Laboratory data

| compound | cell volume V, experimental |
|---|---|
| MgLa (CsCl type, Pm-3m, 2 atoms per cell, 298 K) | 62.1 Å³, or 31.05 Å³ per atom |
| CsCaCO3F (P-62m, 21 atoms per cell, 293 K, diffraction) | 340.1 Å³, or 16.19 Å³ per atom |
| ZnIn2Se4 (I-4, 14 atoms per cell, diffraction) | 372.5 Å³, or 26.60 Å³ per atom |
| H6C4SN2O4 (P-1, Z = 4, 100 K, diffraction) | 644.4 Å³, or 9.48 Å³ per atom |
| ZrPt3 (Pm-3m, Z = 1, diffraction) | 63.52 Å³, or 15.88 Å³ per atom |
| LuV2Al20 (CeCr2Al20-type cubic, Fd-3m, Z = 8, powder, 300 K, X-ray diffraction) | 3054 Å³, or 16.60 Å³ per atom |
| EuMg3SiN4 (I41/a, 144 atoms per cell, 293 K, diffraction) | 1796 Å³, or 12.47 Å³ per atom |
| NbAlCo2 (Fm-3m, 16 atoms per cell) | 209.6 Å³, or 13.10 Å³ per atom |
| CaGa (Cmcm, 8 atoms per cell, diffraction) | 210.5 Å³, or 26.31 Å³ per atom |
| Na2TiF6 (hexagonal, P321, Z = 3) | 378.3 Å³, or 14.01 Å³ per atom |
| CaMnSn (P4/nmm, Z = 2, diffraction) | 150.9 Å³, or 25.16 Å³ per atom |
| CaC2 (CaC2-IV, cubic, Pa-3, 12 atoms per cell, high-temperature phase, above 450 C) | 204.2 Å³, or 17.02 Å³ per atom |
| Rb2PH5O6 (P21/c, 56 atoms per cell, 100 K, diffraction) | 685.3 Å³, or 12.24 Å³ per atom |
| HoAgGe (P-62m, 9 atoms per cell, diffraction) | 182.1 Å³, or 20.23 Å³ per atom |
| Cl (Cmce, 8 atoms per cell, 160 K, diffraction) | 233 Å³, or 29.12 Å³ per atom |
| CoMnSb (C1, F-43m, Z = 4) | 204.3 Å³, or 17.03 Å³ per atom |